Computed values

Ca₂Fe₂Mo₃O₉ (Cm); r2SCAN+U; mass density 5.61 g/cm3; formation energy ΔE_cp relative to the most competing phases 21 meV per atom
CaPr₂O₄ (Pbam); r2SCAN; mass density 5.90 g/cm3; formation energy ΔE_cp relative to the most competing phases 72 meV per atom
TlThF5 (P21/m); r2SCAN; mass density 7.81 g/cm3; formation energy ΔE_cp relative to the most competing phases 39 meV per atom; atomisation energy per atom 5.50 eV atom⁻¹
CdGeO3 (R-3c); r2SCAN; mass density 7.52 g/cm3; formation energy ΔE_cp relative to the most competing phases 88 meV per atom; atomisation energy per atom 4.25 eV atom⁻¹ [measured: CdGeO3 (diopside type, C2/c): density = 5.7 g/cm³ (direct density measurement)]
potassium lutetium sulfide (R-3m); PBEsol; mass density 4.810 g/cm3; ⟨d_NN⟩ 2.797 Å; cell length a 3.912 Å; cell length c 21.74 Å; mean Lu-site bond distance (CN = 6) 2.685 Å [measured: a = 3.949 Å (X-ray diffraction)]
nickel oxide (R-3m); r2SCAN+U; mass density 6.76 g/cm3; formation energy ΔE_cp relative to the most competing phases 17 meV per atom [measured: NiO (fcc, Fm-3m): density = 6.72 g/cm³]
sodium manganese dioxide (I-42d); r2SCAN+U; mass density 3.79 g/cm3 [measured: NaMnO2 (β, Pmmn): density = 4.2 g/cm³]
Er₂NiSb₂ (P-4m2); r2SCAN; mass density 8.81 g/cm3; formation energy ΔE_cp relative to the most competing phases 11 meV per atom; density of states at the Fermi energy 0.11 per eV per atom
MoReCl7 (P1); r2SCAN+U; mass density 3.78 g/cm3; formation energy ΔE_cp relative to the most competing phases 74 meV per atom
arsenous acid (R3); r2SCAN+rVV10; mass density 2.68 g/cm3; formation energy ΔE_cp relative to the most competing phases 22 meV per atom; atomisation energy per atom 3.79 eV atom⁻¹
NaGaSe₂ (I-42d); PBEsol; mass density 3.99 g/cm3
LiPt3B (P-62m); r2SCAN; mass density 14.54 g/cm3; atomisation energy per atom 5.52 eV atom⁻¹; density of states at the Fermi energy 0.32 per eV per atom
sodium orthosilicate (P-42₁c); PBE; mass density 2.56 g/cm3; formation energy ΔE_cp relative to the most competing phases 49 meV per atom; atomisation energy per atom 4.40 eV atom⁻¹ [measured: Na4SiO4 (hexagonal): density = 2.5 g/cm³]
L21 Cu₂TiIn; r2SCAN; mass density 8.08 g/cm3; atomisation energy per atom 3.87 eV atom⁻¹; density of states at the Fermi energy 0.45 per eV per atom
Y₂Zn₂Ge₂Te (R-3m); PBE; mass density 5.93 g/cm3; formation energy ΔE_cp relative to the most competing phases 19 meV per atom; atomisation energy per atom 3.66 eV atom⁻¹; density of states at the Fermi energy 0.09 per eV per atom
Mg2NiSi (P63/mmc); PBEsol; mass density 3.46 g/cm3; density of states at the Fermi energy 0.45 per eV per atom
AgMoF₆ (P4₂/mcm); r2SCAN+U; mass density 4.60 g/cm3; formation energy ΔE_cp relative to the most competing phases -43 meV per atom
Sc₄AsP₂ (C2/c); r2SCAN; mass density 3.54 g/cm3; formation energy ΔE_cp relative to the most competing phases 77 meV per atom; atomisation energy per atom 5.07 eV atom⁻¹; density of states at the Fermi energy 0.40 per eV per atom
niobium oxide dibromide (C2); rev-vdW-DF2; mass density 4.85 g/cm3; formation energy ΔE_cp relative to the most competing phases -40 meV per atom
ScIr₅Zn₄ (C2/m); r2SCAN; mass density 14.96 g/cm3; atomisation energy per atom 4.95 eV atom⁻¹; density of states at the Fermi energy 0.39 per eV per atom
NaZr₂TiF₁₁ (C2/m); r2SCAN; mass density 3.49 g/cm3
Gd4B3C4 (P2/m); r2SCAN; mass density 7.42 g/cm3; atomisation energy per atom 6.44 eV atom⁻¹; density of states at the Fermi energy 0.18 per eV per atom
perovskite potassium tantalate, -1.5% strain applied along the [001] axis; r2SCAN; mass density 7.049 g/cm3; ⟨d_NN⟩ 2.150 Å; min. O–1NN distance 1.968 Å; longest center-to-vertex distance in the O coordination polyhedron 2.003 Å; mean transverse normal strain 0.237 % [measured: unstrained KTaO3 (perovskite type, Pm-3m): density = 7.013 g/cm³ (X-ray cell volume)]
K₂FeF₅ (C2/m); r2SCAN+U; mass density 3.19 g/cm3; formation energy ΔE_cp relative to the most competing phases -19 meV per atom [measured: K2FeF5 (orthorhombic, Pn2_1a, Pna21): density = 3.16 g/cm³ (measured density)]
Li₃FeMoO₅ (P2₁); r2SCAN+U; mass density 4.51 g/cm3; formation energy ΔE_cp relative to the most competing phases 26 meV per atom
Ca2HfS4 (Pbam); r2SCAN+rVV10; mass density 4.11 g/cm3; formation energy ΔE_cp relative to the most competing phases 18 meV per atom; atomisation energy per atom 5.52 eV atom⁻¹
AgNiAsO₄ (R-3); r2SCAN+U; mass density 5.36 g/cm3
SrSmAl₈ (P4/mmm); r2SCAN; mass density 3.57 g/cm3; formation energy ΔE_cp relative to the most competing phases 53 meV per atom; density of states at the Fermi energy 0.46 per eV per atom
Sm3SbO7 (Cmcm); r2SCAN; mass density 7.36 g/cm3
RbAgBr₃ (I4/mmm), spin-paired calculation; HSEsol; mass density 4.80 g/cm3
Cu₂MoTe₄ (I-42m); r2SCAN+rVV10; mass density 6.31 g/cm3; formation energy ΔE_cp relative to the most competing phases 53 meV per atom; atomisation energy per atom 3.59 eV atom⁻¹
HfPd₃ (Pm-3m); r2SCAN; mass density 13.10 g/cm3; atomisation energy per atom 5.53 eV atom⁻¹; density of states at the Fermi energy 0.128 per eV per atom